Simulation summary

[PBEsol+DMFT] Ru3Ge4 (R-3m): electronic specific heat coefficient = 8.785 mJ/(mol K²)
[r2SCAN+rVV10] amorphous Ta82Al18 oxide (remark: a learned potential made the glass): S_vib(300 K) = 2.35 k_B per atom, ZPE = 74.6 meV atom⁻¹
[r2SCAN+U] Cu2MnO4 (Fddd): formation energy relative to the convex hull = 165 meV atom⁻¹, density of states at the Fermi level = 0.23 per eV per atom, bare electronic specific heat coefficient γ = 3.85 mJ/(mol K²), ρ_calc = 5.21 g/cc
[PBEsol+DMFT] cubic Ni3CoS4 (P-43m): electronic specific heat coefficient = 22.136 mJ/(mol K²)
[PBEsol+DMFT] tetragonal Mo3Ti5 (P4/mmm), -2.25% [001] uniaxial strain: electronic specific heat coefficient = 35.472 mJ/(mol K²)
[PBEsol+DMFT] cubic Ga4Mn (Im-3m), [110]–[001] shear strain: +3% (remark: not the ground state): electronic specific heat coefficient = 18.855 mJ/(mol K²); vs expt.: Ga4Mn (Im-3m): Sommerfeld coefficient 9.15 mJ/(mol K²) (at low temperatures, by relaxation calorimetry, on several crystals glued together)
[r2SCAN meta-GGA] Sc2TiNiIr2Al3 (Amm2): formation energy relative to the convex hull = 89 meV atom⁻¹, cohesive energy per atom = 5.56 eV/atom, density of states at the Fermi level = 0.49 per eV per atom, bare electronic specific heat coefficient γ = 10.53 mJ/(mol K²), ρ_calc = 7.72 g/cc, DFT+SOC formation energy = -0.849 eV/atom
[DFT (PBEsol)] CaMoO4 (I41/amd): average linear thermal expansion coefficient at 300 K = 7.933 10⁻⁶/K, Grüneisen coefficient at a temperature of 300 K = 0.863, isobaric heat capacity at 300 K = 115.32 J/(mol K), absolute entropy at 298.15 K = 136.08 J/(mol K); vs expt.: CaMoO4 (I41/a): Grüneisen parameter 0.884 (293 K, Hill average from single-crystal elastic constants), standard entropy 122.6 J/(mol K) (298.15 K, evaluated compilation); CaMoO4 (scheelite, I41/a): linear thermal expansion coefficient 15.9 10⁻⁶/K (polycrystal, 298 to 1123 K, dilatometry); CaMoO4 (tetragonal, I41/a): heat capacity 115 J/(mol K)